formula & symmetry & case & functional & remark & result & measured \\
\hline
LaNiIn & C2/m & - & DFT-r2SCAN & - & plasma frequency 3.04 eV; √⟨v_F²⟩ 3.83 ×10⁵ m/s; resistivity–mean free path product (ρλ) 22.6 ×10⁻¹⁶ Ω m²; minimum plasma frequency 2.71 eV; largest intraband plasma frequency 3.34 eV; ρλ product along the best axis 18.2 ×10⁻¹⁶ Ω m² & - \\
L12 CuAu3(110)/cubic zinc gallate (110), coincidence cell 2 & - & - & r²SCAN+rVV10 & - & shortest interatomic distance across the interface 1.89 angstrom; interface dipole (ID) -0.637 eV & - \\
wurtzite beryllium oxide & - & +3.6% shear strain between [0001] and [1-100] & r²SCANh & - & theoretical band gap 9.35 eV & unstrained BeO (P63mc): band gap = 10.59 eV (ground-state structure, not zinc-blende; at Γ) \\
Li4CrTiO6 & C2 & (10-1) face & r²SCAN+U & - & energy of adsorption E_ad of H bound to an anion -1.16 eV & - \\
Ca2PI & R-3m & - & DFT (LDA) & without LO-TO splitting & highest optical phonon frequency at Γ 264 1/cm & - \\
pentabismuth heptaoxide nitrate & P21/c & Li interstitial defect, in equilibrium with the phases into which the crystal would decompose & r²SCAN with HSE06 band edges & further charges may be stable & ΔE_f(q = +1) with the Fermi energy at the VBM -0.80 eV & - \\
MgNb2Rh3Bi3 & Cc & - & DFT-r2SCAN & - & single-crystal elastic constant C44 50.1 GPa; single-crystal elastic constant C55 51.2 GPa; single-crystal elastic constant C66 52.4 GPa; single-crystal elastic constant C15 0.3 GPa; single-crystal elastic constant C25 -0.4 GPa; single-crystal elastic constant C35 -1.1 GPa & - \\
Li3BiO(OH)4·2H2O & P-1 & - & r²SCAN+rVV10 shifted to the HSE06 gap & - & refractive index at 589 nm at 21° to the c axis 1.75; refractive index at 589 nm for light polarized at 18° to a 1.77; n (λ = 589 nm, E at 21° to b) 1.80 & - \\
CuAs3O8 & C2/m & holes & r²SCAN + SOC & The undoped crystal's own electrons and holes change the coefficient by 10 μV/K or more up to 10²⁰ per cm³ at 300 K, up to 10²¹ at 600 K and up to 10²¹ at 900 K, and the second set's often at heavier doping and lower temperature too. Those values, of which some even have their sign reversed, hang on the gap, and on giving electrons and holes the same relaxation time. r2SCAN usually makes a gap too narrow. HSE06 gives these bands a gap of 0.96 eV; The holes are so heavy that they may hop rather than move in bands, which the calculation assumes & absolute Seebeck coefficient S(T = 300 K) at doping level N = 1e+18 cm⁻³ -175 μV K⁻¹; absolute Seebeck coefficient S(T = 300 K) at doping level N = 1e+19 cm⁻³ -148 μV K⁻¹; absolute Seebeck coefficient S(T = 300 K) at doping level N = 1e+20 cm⁻³ 216 μV K⁻¹; absolute Seebeck coefficient S(T = 300 K) at doping level N = 1e+21 cm⁻³ 187 μV K⁻¹ & - \\
silver gallium telluride & C2 & - & DFT-PBEsol & - & average volume per atom 29.9 A^3/atom & AgGaTe2 (I-42d): volume = 29.51 Å³/atom (diffraction) \\
V2MoO8 & C2/m & - & DFT-r2SCAN & - & average ion-clamped dielectric constant 7.84 & - \\
RhMnNi2Se8 & C2/m & at 2 GPa & r²SCAN+rVV10 & not the ground state & magnetic moment 0.23 μ_B/atom & - \\